Q: What does r²SCAN give for InAg₃Mg₂ (P3̄m1, trigonal)?
A: The shear modulus is 29.6 GPa, the Young's modulus is 78.8 GPa, the Poisson ratio is 0.33, the density is 7.30 g/cm³, the hydrostatic bulk modulus is 76.8 GPa and the universal anisotropy index is 4.5.

Q: What does HSE06 give for Ta2NiAl3 (P63/mmc) (at 10 GPa)?
A: The theoretical band gap is 0.0 eV.

Task: estimate the r²SCAN result for LiGaS2 (I-42d) (remark: doubtful: two programs disagree under PBEsol).
Answer: volume 20 Å³ per atom
Measurements on LiGaS2 (Pna21) find a volume of 19.90 Å³/atom (diffraction).

Task: estimate the phonons at Γ and the response to a field (r2SCAN+rVV10) result for Si₂TeS (P1, triclinic) (temperature: 900, bands: hse06, carriers: holes, doping: 19).
Answer: static permittivity, as AMSET was given it 10.9 and polar phonon's effective energy 18 meV